compound	space group	case	theory	remark	result	experiment
C2InSc4Si	P-6m2	-	DFT (r2SCAN)	-	unscreened plasma energy of free electrons 4.40 eV; least unscreened plasma energy over polarisations 0.28 eV; lowest plasmon 12.87 eV; plasmonic quality −ε1/ε2 at 633 nm 0.23; sunlight absorbed by an opaque piece 46 %	-
CaIrO6Zr	P-31c	-	DFT (r2SCAN)	-	hole mass (in the ab plane) 4.7 m_e; hole mass (along c) 7.3 m_e	-
rutile O2Ti	P42/mnm	(V_O–V_Ti) defect complex	hybrid DFT (HSE06)	sensitive to the host's soft mode; the host may rearrange around v_O–v_Ti(+1); the host may rearrange around v_O–v_Ti(0)	metastable transition level above valence band (+1/0) 1.59 eV; metastable transition level below conduction band (+1/0) 1.79 eV	-
V3O5F	P2/m	-	r2SCAN+U shifted to the HSE06 gap	-	refractive index at 589 nm (at 44° from c) 2.56; refractive index at 589 nm (at 41° from a) 2.85; refractive index at 589 nm (along b) 3.13	-
Sc2PO	R-3m	-	DFT (r2SCAN)	-	wavelength (dip in reflectance) 550 nm; reflectance (dip in reflectance) 27 %	-
Cu2MgGeTe4	I-42m	interstitial H, in the growth that favours it most	r2SCAN+rVV10 with HSE06 band edges	-	formation energy with Fermi level at valence band top (charge +1) 1.34 eV; formation energy with Fermi level at valence band top (charge -1) 2.35 eV	-
C24H30CdN4O10S2	C2	-	r2SCAN+rVV10	-	electron effective mass 4.80 m_e	-
RhZn2In	I-4m2	-	DFT (r2SCAN)	-	nearest neighbours (Rh–Zn) 2.73 Å; nearest neighbours (Zn–In) 2.73 Å	-
Ba2YInTe5	Cmc21	(010) surface, ending in Te over Te, from the bulk band edges	r2SCAN+rVV10	-	surface electron affinity 4.54 eV	-
Sc6Ga2N	Fm-3m	-	SCAN+rVV10	-	volume 18.6 Å³/atom	-
NaPSn	P63mc	-	r2SCAN+rVV10	-	hole mass (in the ab plane) 3.8 m_e; hole mass (along c) 0.17 m_e	-
Ga2O7Ti2	P21/c	-	hybrid DFT (HSE06)	-	volume 12.7 Å³/atom	-
Cr2MnMoO8	Cmmm	-	r2SCAN+U	-	states at the Fermi level 0.27 per eV per atom	-
Cu2In2Pd2TiZr	P-4m2	-	DFT (r2SCAN)	-	colour CIELAB (L*) 71; colour CIELAB (a*) 1; colour CIELAB (b*) 4; colour CIELAB (C*) 4	-
MoNbSi2	Imm2	-	r2SCAN+SOC	-	volume 16.0 Å³/atom	-
BaCd	Pm-3m	-	DFT (r2SCAN)	-	states at the Fermi level 0.71 per eV per atom	-
Ir5RuV2	Amm2	Ru-99 Mossbauer data	DFT (r2SCAN)	-	isomer shift against Ru metal (Ru) -0.07 mm/s; quadrupole coupling (Ru) -0.29 mm/s; field gradient Vzz (Ru) -3.81 ×10²¹ V/m²; field gradient's asymmetry (Ru) 0.47	-
demicheleite-(I) (BiIS)	-	-	hybrid DFT (HSE06)	-	calculated band gap 2.48 eV	band gap = 1.59 eV
CaMn2O6Y	Pmc21	-	r2SCAN+U	-	magnetisation 0.75 T; spin polarisation at Fermi level 100 %	-
MgSeTe5Zn5	P3m1	-	SCAN0	-	calculated smallest direct gap 3.132 eV	-
Ca3NbN3	Cmcm	-	DFT (r2SCAN)	-	static dielectric constant 19.1	-
AuBaCuGe2	I-4m2	-	DFT (r2SCAN)	-	density 8.39 g/cm³	-
Ge	-	point defect Fe_Ge, Δμ at the growth limit of lowest defect ΔH_f	r2SCAN with HSE06 band edges	further charges may be stable	formation energy with Fermi level at valence band top (charge 0) 2.10 eV; formation energy with Fermi level at valence band top (charge -1) 2.33 eV; formation energy with Fermi level at valence band top (charge -2) 3.00 eV; formation energy with Fermi level at valence band top (charge -3) 4.08 eV	-
BeHgTe2	I-42d	-	r2SCAN+rVV10	-	nearest neighbours (Be–Te) 2.45 Å; nearest neighbours (Hg–Te) 2.82 Å	-